First-principles data

r2SCAN+U gives BiFeO3 (R-3c) a mean Bader basin volume (Bi) of 16.9 Å³, a mean Bader basin volume (Fe) of 7.3 Å³ and a mean Bader basin volume (O) of 11.9 Å³.
r²SCAN predicts that Zr4C2BiSb (P-6m2) has a resistivity times mean free path along worst axis of 35.3 ×10⁻¹⁶ Ω m².
GW (G₀W₀@r2SCAN) gives cubic BaSnO₃ a computed least direct gap of 3.43 eV, a quasiparticle weight at valence top of 0.77, a quasiparticle weight at conduction bottom of 0.84, a computed band gap with spin-orbit coupling of 2.97 eV and a computed least direct gap with spin-orbit coupling of 3.39 eV. Measurements on it find a smallest direct gap of 3.1 eV (cubic perovskite, single crystal, optical transmission) and a band gap of 3.1 eV (perovskite).
rMS-RPBEl predicts that Cr1 Pd3 (I4/mmm) (-2.4% biaxial strain in the (001) plane, other dimensions held) has a net magnetic moment of 0.78 μB per atom.